Computed values

| Formula | Symmetry | Case | lab value | Method | Computed band gap [eV] |
|---|---|---|---|---|---|
| KBiO2 | C2/c, #15 | - | - | HSE06 with spin-orbit coupling | 2.83 |
| thallium chloride | P2_13, #198 | - | TlCl (Pm-3m): band gap 3.2 eV (single crystal, luminescence excitation spectra) | r2SCAN+rVV10 | 3.07 |
| w-boron nitride | P6_3mc, #186 | -1% uniaxial strain along [11-20] | unstrained BN (phase not stated): band gap 6.4 eV (300 K, indirect) | GW (G0W0 from PBE) | 6.63 |
| Li2B11C3 | Cm | - | - | r²SCAN | 0.00 |
| MgSn2F6 | C2/c, #15 | - | - | PBE | 4.10 |
| UTiPN | P4/nmm | - | - | r2SCAN+rVV10 | 0.00 |
| calcium cyanamide | R-3m, #166 | +1.5% biaxial strain in the (0001) plane, other dimensions held | - | PBE | 3.60 |
| NaFe4O2N3 | Cmc2_1, #36 | - | - | r²SCAN | 1.28 |
| Al3P2As | P3m1, #156 | on the lattice of Ga3P2As | - | HSE06@PBE | 1.99 |
| layered lithium niobite | - | -0.75% biaxial strain in the (0001) plane | - | GW (G0W0 from PBE) | 2.46 |
| In3AsSe2S | R3m, #160 | - | - | DD-r2SCANH with spin-orbit coupling | 1.14 |
| AgZnF3 | Pm-3m, #221 | - | - | HSE06 | 3.87 |
| HgF2 | P-421m | - | - | HSE06 | 2.79 |
| CsNiO2 | C2/c | - | - | r2SCAN+U | 1.63 |
| zinc oxide | - | +1% biaxial strain in the (0001) plane | unstrained ZnO (hexagonal, P63mc): band gap 3.3 eV | PBEsol | 0.73 |
| PbHgS2 | R-3m, #166 | - | - | LDA | 0.00 |
| Mg2GaAl3O8 | C2/m, #12 | - | - | HSE06@PBE | 5.54 |
| ordered AlSb0.25P0.75 | P-43m, #215 | - | - | PBEsol | 0.46 |
| alpha-boron oxide | P3_121, #152 | - | band gap 9.0 eV (α, hexagonal) | DD-r2SCANH | 11.07 |
| YBrCl4 | P2_1/m, #11 | - | - | r2SCAN+rVV10 | 1.63 |
| gallium arsenide | - | -1.5% uniaxial strain along [001] | unstrained GaAs (zincblende, F-43m): band gap 1.42 eV (300 K, spectroscopic ellipsometry) | PBE0 | 1.90 |
| ZnGaON | Pmn2_1, #31 | - | - | HSE06 | 2.63 |
| antifluorite lithium oxide | - | - | band gap 8.0 eV (single crystal) | r2SCAN+D3(BJ) | 5.71 |
| MoSe2 | - | sheet, two layers, parallel, Se over Se | - | HSE06@PBE | 1.91 |